First-principles data

Formula; Symmetry; System; Functional; Remark; Result; measured
MgRuSb; P4/nmm, tetragonal; -; r2SCAN, at 300 K with vibrations; -; volume at 300 K with vibrations by r2SCAN 19.75 Å³ per atom; -
ordered Cd0.5Hg0.5Te; P-4m2, tetragonal; -; PBEsol; doubtful; mean linear thermal expansion coefficient at 300 K 5.554 10⁻⁶/K; -
MnSbS2Br; C2/m, monoclinic; -; r2SCAN+rVV10; -; calculated band gap 1.52 eV; -
Ba3Cd2Sb2Te2; R-3m; -; r2SCAN+rVV10; -; volume 36.9 Å³ per atom; -
Mo2SbP; P-6m2; -; PBEsol; -; volume 16.5 Å³ per atom; -
Ba2BiScO6; Fm-3m, cubic; -; r2SCAN; -; energy of formation -2.68 eV per atom; -
LaYO3; P-6m2, hexagonal; -; HSEsol; -; calculated smallest direct gap 3.451 eV; -
TlCuTe2; P4/nmm, tetragonal; -; r2SCAN+rVV10; -; energy of formation -0.16 eV per atom; TlCuTe2 (phase not stated): formation enthalpy = -72.6 kJ/mol, or -0.188 eV/atom (298 K, EMF)
CrFe2As; Cmcm, orthorhombic; -; r2SCAN; -; net moment 0.00 μB per atom; -
HfSSe; P3m1, trigonal; freestanding sheet, 1 layer; optB88-vdW; -; cleavage energy 0.36 J/m²; -
CaTh3As4; Pm-3m; -; r2SCAN; -; "density 7.93 g/cm³; energy above competing phases -10 meV/atom; cohesive energy 5.54 eV/atom; states at Fermi level 0.32 per eV per atom"; -
rock-salt TaC; Fm-3m, cubic; -; revPBE; -; "density of states within about 0.2 eV of the Fermi level 0.312 states/eV per atom; mean Fermi velocity 9.640 10⁵ m/s"; -
CsFeCrO4; P63, hexagonal; -; r2SCAN; -; energy of formation -1.96 eV per atom; -
cubic NbN; -; -; PBEsol; -; "Poisson's ratio (Hill average) 0.321; longitudinal speed of sound in a polycrystal 7.828 km/s; transverse speed of sound in a polycrystal 4.023 km/s; elastic Debye temperature 612.7 K"; "Poisson's ratio = 0.26 (sound velocity), Debye temperature = 363 K (calorimetric, heat capacity); NbN (hexagonal epsilon-NbN, P63/mmc): longitudinal speed of sound = 8.77 km/s (ceramic, 300 K, ultrasonic interferometry), transverse speed of sound = 4.91 km/s (ceramic, 300 K, ultrasonic interferometry)"
Mg3Pt2Al; Fd-3m; neutral Al vacancy, 24-atom cell, from the pure elements; PBE; doubtful: it includes the strain energy of another functional's geometry; defect formation energy 2.35 eV; -
CsLiWO4; P63; -; r2SCAN, of the electrons alone, at long wavelengths; -; "refractive index 1.581; birefringence 0.006"; -
NaCu2P2; I4/mmm; -; PBE; -; net moment 0.00 μB per atom; -
ZnO; -; -; PBEsol; -; "elastic constant C33 215.9 GPa; elastic constant C44 36.05 GPa; Poisson's ratio (Hill average) 0.372; longitudinal speed of sound in a polycrystal 5.922 km/s; transverse speed of sound in a polycrystal 2.675 km/s; elastic Debye temperature 393.8 K"; C33 = 209.5 GPa (wurtzite, 298 K), C44 = 42.5 GPa (hexagonal (6mm), single crystal), Poisson's ratio = 0.353 (wurtzite, single crystal, average computed from measured stiffnesses), longitudinal speed of sound = 6400 m/s (hexagonal, point group 6mm, single crystal, extensional mode), transverse speed of sound = 2.84 km/s (Voigt-Reuss-Hill average of measured elastic constants), Debye temperature = 415.8 K (wurtzite, single crystal, 293 K, from elastic constants, ultrasonic pulse)
Ta2WOs; Fm-3m, cubic; -; r2SCAN; -; "density 18.73 g/cm³; cohesive energy 8.35 eV/atom; states at Fermi level 0.23 per eV per atom"; -
AgZn2InS4; Pc, monoclinic; -; r2SCAN+rVV10; -; "density 4.63 g/cm³; energy above competing phases 9 meV/atom; cohesive energy 3.44 eV/atom"; -
Li6SiMoO8; Pm; +3% biaxial strain in the (001) plane; PBE0@PBE; -; calculated band gap 5.41 eV; -
K2LiBi; P63/mmc; -; PBE; -; energy of formation -0.41 eV per atom; -
KAgPdF6; P312, trigonal; -; r2SCAN+rVV10; -; "density 4.08 g/cm³; energy above competing phases 54 meV/atom; cohesive energy 3.39 eV/atom"; -
theta-Al2O3(001); -; 10.9 Å film; PBE; -; surface electron affinity 4.04 eV; Al2O3 (amorphous): surface electron affinity = 3 eV
ordered Si0.5Ge0.25Sn0.25; Pmm2, orthorhombic; +2.25% biaxial strain in the (001) plane; LDA; -; volume 24.0 Å³ per atom; -
Ga2AlPN2; I-4m2; -; PBEsol; -; energy of formation -0.64 eV per atom; -
TaNbO5; Cc, monoclinic; -; r2SCAN+D4; -; volume 11.9 Å³ per atom; -
rock-salt PbSe; Fm-3m; -0.5% biaxial strain in the (111) plane; PBEsol; -; lowest optical phonon at the zone centre (negative if imaginary) 49.51 cm⁻¹; -
Rb2FeO3; C2/m, monoclinic; -; r2SCAN+U; -; calculated least direct gap 0.88 eV; -
K2AgF5; C2, monoclinic; -; r2SCAN; -; volume 18.9 Å³ per atom; -
ilmenite-type MgMnO3; -; -; r2SCAN; -; bulk modulus 184 GPa; -
Rb2ThBr6; P-3m1, trigonal; -; r2SCAN+rVV10; -; volume 35.9 Å³ per atom; -